First-principles data

B3LYP run on perovskite BaZrS3 (space group Pnma), on the r2SCAN+rVV10 structure finished: calculated band gap = 2.22 eV; vs experiment: band gap = 1.7 eV (distorted perovskite, powder, photoluminescence and diffuse reflectance)
DFT (r2SCAN) run on Mg₂Rh₁₂P₇ (space group P6̄) finished: reflectance dip wavelength = 540 nm, R_min at the reflectivity dip = 48 %
DFT (r2SCAN) run on KLiSi₂O₅ (space group P2₁) finished: 1D u_rms(K) at 0 K = 0.067 angstrom, 1D u_rms(Li) at 0 K = 0.079 angstrom, 1D u_rms(Si) at 0 K = 0.043 angstrom, 1D u_rms(O) at 0 K = 0.061 angstrom
DFT (r2SCAN) run on Ba₃Sr₂Si₂N₆ (space group C2/c) finished: phonon free energy Fph(50 K) = 61 meV per atom, phonon free energy Fph(100 K) = 58 meV per atom, phonon free energy Fph(200 K) = 44 meV per atom, phonon free energy Fph(298 K) = 23 meV per atom, phonon free energy Fph(600 K) = -80 meV per atom, phonon free energy Fph(1000 K) = -272 meV per atom
r2SCAN+U run on MgVO₂ (space group R3̄m), calculated at 600 K finished: lattice component of thermal conductivity (κl) = 13 W/m·K, isotopically pure lattice thermal conductivity = 13 W/m·K, κL at 100 nm grain size = 9.9 W/m·K, phonon thermal diffusivity = 3.2 mm²/s, volumetric specific heat at constant volume = 3.99 MJ/(m³ K), specific-heat-weighted anharmonic phonon linewidth in percent of frequency = 1.7
hybrid DFT (HSE06) run on BaRuRhP2 (space group I-4m2) finished: lowest ω_opt(Γ) (< 0 if imaginary) = 76.21 cm^-1
r2SCAN+U run on Zn₃Cr₄(PO₄)₆ (space group P1̄) finished: m*_DOS (electrons) = 6.5 m_e, conduction band effective density of states Nc at room temperature = 4.2e+20 cm⁻³, energy difference from the first conduction band to the next with the same spin = 0.00 eV, hole effective mass mh* = 7.0 m_e, density of states effective mass of holes = 7.8 m_e, effective density of states at the valence band edge at room temperature = 5.5e+20 cm⁻³
r2SCAN+rVV10 run on La6BiP2S3 (space group C2/m) finished: 400–700 nm absorption cross section per volume of a sphere in water in the small-particle limit = 11 μm²/μm³, 700–1350 nm absorption cross section per volume of a sphere in water in the small-particle limit = 20 μm²/μm³